With r²SCAN with HSE06 band edges, we obtain for Mg replacing Sc (Mg_Sc) in zircon-type scandium orthovanadate [I4₁/amd, no. 141] (in the growth that favours it most) a formation energy with Fermi level in mid gap of 1.06 eV. Calculations on tetragonal Ba₂Ca₂SbAsO [I4mm, no. 107] with r²SCAN+rVV10 yield an electron mass (in the ab plane) of 0.16 m_e and an electron mass (along c) of 1.2 m_e. With DFT (PBEsol), we obtain for Hf2SiO [P63/mmc] (remark: without LO-TO splitting) a highest zone-center phonon frequency of 463 cm-1. With HSE06 hybrid DFT, we obtain for tetragonal PuSn₄Te₅ [I4/mmm, no. 139] a calculated band gap of 0.00 eV. Calculations on hexagonal La₃MgGaSe₇ [P6₃, no. 173] with r²SCAN+rVV10 shifted to the HSE06 gap yield a refractive index at long wavelengths of 2.66, an electronic permittivity of 7.07, a refractive index at 589 nm of 2.86, a birefringence at long wavelengths of 0.017, a birefringence at 589 nm of 0.011 and a Abbe number of 10. With r²SCAN+SOC, we obtain for hexagonal LaMgGa [P6̄2m, no. 189] (remark: The undoped crystal's own electrons and holes change the coefficient by 10 μV/K or more up to 10²⁰ per cm³ at 300 K, up to 10²¹ at 600 K and up to 10²¹ at 900 K, and the second set's often at heavier doping and lower temperature too. Those values, of which some even have their sign reversed, hang on the overlap, and on giving electrons and holes the same relaxation time. r2SCAN can close a real gap. HSE06 gives these bands no gap) a undoped conductivity over relaxation time (300 K) of 23 ×10¹⁸ per Ω m s, a undoped conductivity over relaxation time (600 K) of 28 ×10¹⁸ per Ω m s and a undoped conductivity over relaxation time (900 K) of 36 ×10¹⁸ per Ω m s. With r2SCAN meta-GGA, we obtain for rhombohedral KSr₂AtO₆ [R3̄, no. 148] an energy above hull of 0.0 meV/atom, a density of 5.21 g/cm³ and a formation energy with spin-orbit coupling of -1.685 eV/atom. With r2SCAN meta-GGA, we obtain for a statistically disordered mixed crystal of (Ag₀.₉Cu₀.₁)₂ZnSnS₄ [I4̄2m, no. 121] a mixing energy of 3.8 meV/atom, an interaction parameter of 0.170 eV per shared site, a density of 4.77 g/cm³ and a volume above Vegard's law of -0.1 %. With r²SCAN+rVV10, we obtain for P63mc CdS(11-20) on R-3m RbYS2(10-14), fit 2 a work of separation of 0.486 J/m², a shortest distance across of 2.51 Å and an interface dipole of 1.16 eV. With r2SCAN meta-GGA, we obtain for tetragonal Sr₂Rh₇P₆ [P4̄2₁m, no. 113] a field gradient Vzz (Sr) of -1.92 ×10²¹ V/m², a field gradient's asymmetry (Sr) of 0.69, a quadrupole coupling size (Sr) of 14.1 MHz and a highest NQR line (Sr) of 2.27 MHz. Calculations on a (010)-oriented surface of monoclinic Sn₂Si₅C [Cm, no. 8] (3.9 Å film) with HISS yield a calculated smallest direct gap of 1.111 eV. Calculations on orthorhombic Mg₂HgS₃ [Fdd2, no. 43] with r2SCAN meta-GGA yield a largest Pockels coefficient of 5.50 pm/V, a largest n3r of 59.5 pm/V and a largest n3r over the permittivity along the field of 6.12 pm/V. With DFT (PBEsol), we obtain for rhombohedral NaScIn₂Cl₆ [R3, no. 146] a lowest optical phonon at the zone centre (negative if imaginary) of 36.82 cm⁻¹, a mean electronic relative permittivity of 3.972, a long-wavelength refractive index (mean over directions) of 1.993 and a birefringence (extraordinary less ordinary index) of -0.034. Calculations on tetragonal BaMgSi [P4/nmm, no. 129] with HSE06+SOC yield a undoped Seebeck coefficient (a, 300 K) of 17 μV/K, a undoped Seebeck coefficient (a, 600 K) of 29 μV/K, a undoped Seebeck coefficient (a, 900 K) of 36 μV/K, a undoped Seebeck coefficient (c, 300 K) of -6 μV/K, a undoped Seebeck coefficient (c, 600 K) of -16 μV/K and a undoped Seebeck coefficient (c, 900 K) of -29 μV/K. With HSE06 hybrid DFT, we obtain for InSbSe3 [Cmc21] a calculated band gap of 0.67 eV. Experimentally, InSbSe3 (Pnma) has a band gap of 0.92 eV (optical measurement). Calculations on Se vacancy in Y2TeSe2 [Immm] with r²SCAN+rVV10 with HSE06 band edges (remark: further charges may be stable) yield a unpaired electrons (charge +2) of 0.00, a unpaired electrons (charge +1) of 1 and a unpaired electrons (charge 0) of 0.00.